Simulation summary

r²SCAN predicts that CsCd2F6 [P-31m] has a partial DOS of Cd 4d states at EF per eV and Cd atom of 0.42 and a partial DOS of F 2p states at EF per eV and F atom of 0.57.
r²SCAN predicts that Ag2Rh2TiS6 [C2/m, no. 12] has an average volume of silver atoms by Bader partitioning of 19.8 Å^3, an average volume of rhodium atoms by Bader partitioning of 13.6 Å^3, an average volume of titanium atoms by Bader partitioning of 8.9 Å^3 and an average volume of sulfur atoms by Bader partitioning of 21.6 Å^3.
r2SCAN+rVV10 gives monolayer PtTe2 on RuAl(110) a work of separation without relaxation of 1.87 J m-2, a sheet-to-surface distance of 2.46 Å, a work function Φ of the contact of 4.86 eV and a sheet-induced vacuum level shift of -0.162 eV.
r²SCAN gives AgIn2S4 [Fd-3m, no. 227] a formation enthalpy of -0.51 eV/atom.
r2SCAN+rVV10 gives amorphous Zr59Hf41 oxide (remark: a learned potential made the glass) an ε∞ of 4.65 and a zero-frequency dielectric constant of 22.8.
r2SCAN+rVV10 gives amorphous Ta31Te69 oxide (remark: a learned potential made the glass) a mean Born charge of O of -2.38 e, a mean Born charge of Ta of 6.55 e and a mean Born charge of Te of 4.48 e.
PBEsol predicts that the (100) facet of Ba2HfS2Se2 [I4/mmm, no. 139] (t_film = 12.3 Å) has a surface electron affinity of 3.73 eV.
r²SCAN predicts that As16O41 [C2] has a magnetic moment of 0.00 μ_B/atom.
vdW-DF gives TiIrCo4 [F-43m] a magnetic moment of 0.95 μ_B/atom.
N12 predicts that Ta2Ge3 [C2/m, no. 12] has a density of electronic states g(E) within roughly 0.2 eV on either side of the Fermi level of 0.297 states/eV per atom.
r²SCAN predicts that CaMgAg4Se8 [I-4, no. 82] has a maximum zone-centre vibrational frequency of the computational cell of 243.4 cm-1.
r²SCAN predicts that YAuAl [Pnma, no. 62] has a r.m.s. amplitude of vibration of yttrium parallel to the a axis at 298 K of 0.079 Å, an rms displacement of Y along the b axis at 298 K of 0.087 Å, a u_rms,∥c(Y, 298 K) of 0.085 Å, a r.m.s. amplitude of vibration of gold parallel to the a axis at 298 K of 0.089 Å, an rms displacement of Au along the b axis at 298 K of 0.076 Å and a u_rms,∥c(Au, 298 K) of 0.082 Å.
r2SCAN+SOC gives Ca(OH)Cl·4H2O [P-1, no. 2] a SOC-corrected r2SCAN band gap of 5.41 eV.
TM gives delta-Pd2Al3 ([1-100] axis strained uniaxially by -2%) a density of electronic states g(E) within roughly 0.2 eV on either side of the Fermi level of 0.240 states/eV per atom.
r2SCAN+rVV10 predicts that RaYAgSe3 [Cmcm] has a distance to the convex hull of 0.0 meV/atom, a cohesion energy of 4.67 eV/atom, a calculated density of 6.62 g/cc and a ΔEf with SOC of -1.783 eV/atom.
r2SCAN+rVV10 gives CsTl2In3Br6 [C2/m, no. 12] a number of electrons in occupied 5p states per Cs atom of 6.0, a cesium 5p band centre (filled states only, valence band top at zero) of -7.61 eV, a number of electrons in occupied 6s states per Tl atom of 1.9, a thallium 6s band centre (filled states only, valence band top at zero) of -4.14 eV, a number of electrons in occupied 6p states per Tl atom of 0.9 and a number of electrons in occupied 5s states per In atom of 1.8.
r²SCAN predicts that ScRh3 [P6_3/mmc, no. 194] has an unscreened Drude plasma energy of 5.09 eV, a lowest principal unscreened plasma frequency of 5.01 eV, a first (lowest) plasmon energy of 10.16 eV, a plasmonic quality factor −ε1/ε2 at 633 nm of 0.15, a solar absorptivity of the opaque material of 35 % and a visible light transmission (VLT) through a 10 nm film of 16 %.
r²SCAN gives Ni3Pd3Ge2Si [P-62m, no. 189] a partial DOS of Ni 3d states at EF per eV and Ni atom of 0.26, a partial DOS of Pd 4d states at EF per eV and Pd atom of 0.14, a partial DOS of Ge 4s states at EF per eV and Ge atom of 0.044, a partial DOS of Ge 4p states at EF per eV and Ge atom of 0.27 and a partial DOS of Si 3p states at EF per eV and Si atom of 0.23.
r2SCAN+U gives Li3VF6 [Pna2_1, no. 33] a single-crystal elastic constant C11 of 84.8 GPa, a single-crystal elastic constant C12 of 41.6 GPa, a single-crystal elastic constant C13 of 33.5 GPa, a single-crystal elastic constant C22 of 102 GPa, a single-crystal elastic constant C23 of 56.9 GPa and a single-crystal elastic constant C33 of 111 GPa.
r2SCAN+rVV10 gives Cu2HgSiTe3S [Cm, no. 8] a lattice thermal conductivity along the most conductive direction at 300 K (BTE, r2SCAN) of 1.53 W/(m K).
r²SCAN gives SrMg2Au4 [I4/mmm, no. 139] an interband contribution to ε2 at 3 eV of 7.9 and an interband contribution to ε2 at 5 eV of 4.3.
r²SCAN predicts that Cu2F5 [P-1, no. 2] has an effective mass of holes at an angle of 14° to [101] of 4.7 mₑ and an effective mass of holes at an angle of 22° to [10−1] of 40 mₑ.
r2SCAN+rVV10 predicts that Na3Sr3GaAs4 [P6_3mc, no. 186] has an arsenic 4p band centre (filled states only, valence band top at zero) of -1.50 eV.
r2SCAN+rVV10 predicts that LiBaHoTe3 [Cmcm, no. 63] has an absolute value of the nuclear quadrupole coupling constant of barium of 12.3 MHz and a highest pure quadrupole resonance frequency of barium of 6.24 MHz.
r²SCAN predicts that triclinic CuWO4 [P-1] has a K0 of 118 GPa. In the lab, it shows a bulk modulus of 139 GPa.
r²SCAN predicts that Cs3TbF6 [Fm-3m, no. 225] (remark: 4f levels left out) has a distance to the convex hull of 38 meV/atom and a calculated density of 4.52 g/cc.
r2SCAN+rVV10 gives the (001) surface of Cu2MgSiS4 [I-42m] (remark: may be polar) a specific surface energy of 1.56 J m-2.
r²SCAN gives MgV4S8 [F-43m, no. 216] (at T = 600 K) a median mean free path Λ of thermal energy carriers of 47 nm, a median group velocity vg of the heat carriers of 3.2 km s⁻¹ and a median lifetime of the phonons responsible for heat conduction of 11 ps.
HSE06 predicts that rock-salt InSe ([001] axis strained uniaxially by +2%) (remark: without LO-TO splitting) has a highest Γ-point phonon frequency of 99 cm-1. When unstrained InSe (gamma (layered), R3m) is measured, the highest zone-centre phonon is 227 cm⁻¹ (Raman).
r2SCAN+rVV10 gives MgCl2(0001) covered by K2SiF6(111) a work of separation W_sep of 0.175 J m-2, a shortest interfacial contact distance of 3.21 Å and a dipole-induced potential shift at the interface of -0.141 eV.
r²SCAN predicts that BaCaMg [P4/nmm, no. 129] has a number of electrons in occupied 5p states per Ba atom of 6.0 and an occupied Ba 5p band center relative to the Fermi level of -14.64 eV.
r2SCAN+SOC gives n-type conduction in Sr3SiO [Pnma, no. 62] (remark: The undoped crystal's own electrons and holes change the coefficient by 10 μV/K or more up to 10¹⁸ per cm³ at 600 K and up to 10¹⁹ at 900 K, and the second set's often at heavier doping and lower temperature too. Those values hang on the gap, and on giving electrons and holes the same relaxation time. r2SCAN usually makes a gap too narrow. HSE06 gives these bands a gap of 0.71 eV) a S at carrier concentration 1e+18 cm⁻³ and T = 600 K of -438 uV/K, a S at carrier concentration 1e+19 cm⁻³ and T = 600 K of -290 uV/K, a S at carrier concentration 1e+20 cm⁻³ and T = 600 K of -132 uV/K and a S at carrier concentration 1e+21 cm⁻³ and T = 600 K of -42 uV/K.